Computed values

trigonal AuAg2Pt3 (space group P-3m1, trigonal) | r2SCAN | nearest neighbours (Ag–Ag) 2.80 Å | nearest neighbours (Au–Au) 2.80 Å | nearest neighbours (Pt–Pt) 2.80 Å
monoclinic Ir2B3 (space group C2/m, monoclinic) | r2SCAN | plasma frequency 3.77 eV | rms Fermi velocity 4.28 ×10⁵ m/s | resistivity times mean free path 15.8 ×10⁻¹⁶ Ω m² | lowest plasma frequency 3.10 eV | highest plasma frequency 4.45 eV | resistivity times mean free path along best axis 11.8 ×10⁻¹⁶ Ω m²
tetragonal Ga3Ru4Fe (space group I4/mmm, tetragonal) | r2SCAN | states at the Fermi level 0.70 per eV per atom
orthorhombic Cr2AcYO8 (space group F222, orthorhombic) | r2SCAN+U | net magnetic moment 0.17 μB/atom
monoclinic Hf2ZrCaO7 (space group C2, monoclinic) | PBEsol | lowest optical phonon at the zone centre (negative if imaginary) 43.76 cm⁻¹ | mean electronic relative permittivity 3.839 | long-wavelength refractive index (mean over directions) 1.959
orthorhombic I (space group Immm, orthorhombic) | r2SCAN+rVV10 | field gradient Vzz (I) 97.1 ×10²¹ V/m² | field gradient's asymmetry (I) 0.62 | quadrupole coupling size (I) 1615 MHz | highest NQR line (I) 455 MHz
monoclinic YTb2Cs3Te6 (space group C2/m, monoclinic) | r2SCAN+rVV10 (remark: 4f levels left out) | energy above hull 2 meV/atom | density 5.58 g/cm³ | formation energy with spin-orbit coupling -1.657 eV/atom
orthorhombic Zn2Ni3Ca (space group Cmmm, orthorhombic), double counting: fixed, bands: r2scan, kelvin: 600 | r2SCAN+DMFT at 600 K with a fixed double counting | magnetic ions' share of the states at the poorer edge of the gap by DMFT, taken as 0 if there is no gap or a wide band sets it 0.00 %
triclinic GaPOS3 (space group P1, triclinic) | PBEsol (remark: without LO-TO splitting) | highest zone-center phonon frequency 948 cm-1
trigonal Cs2PuP2O8 (space group P-3m1, trigonal) | HSE06 | theoretical least direct gap 3.30 eV
monoclinic Ga3CuTi2 (space group Cm, monoclinic) | r2SCAN | colour CIELAB (L*) 72 | colour CIELAB (a*) 2 | colour CIELAB (b*) -1 | colour CIELAB (C*) 3
hexagonal Ti4C3Sb (space group P63/mmc, hexagonal) | r2SCAN | colour CIELAB (L*) 74 | colour CIELAB (a*) 3 | colour CIELAB (b*) 3 | colour CIELAB (C*) 4
monoclinic InCuSO (space group C2/m, monoclinic) | AM05 | theoretical band gap 0.36 eV
alpha-PbO2-type GeO2 (space group Pbcn, orthorhombic) | GW (G0W0 from r2SCAN) | theoretical band gap 4.61 eV; vs experimental value: GeO2 (rutile, P42/mnm): band gap = 4.6 eV (single crystal, spectroscopic ellipsometry)
Ca3AgSi3 (space group C2/m) | r2SCAN (remark: metallic, and in good metals electrons carry most of the heat) | bulk over shear modulus 1.36 | longitudinal sound speed 5.92 km/s | transverse sound speed 3.61 km/s | mean sound speed 3.99 km/s | Debye temperature 420 K | minimum lattice thermal conductivity 0.92 W/(m K)
monoclinic NbCs2F7 (space group C2/c, monoclinic) | r2SCAN | r2SCAN gap without the coupling 5.22 eV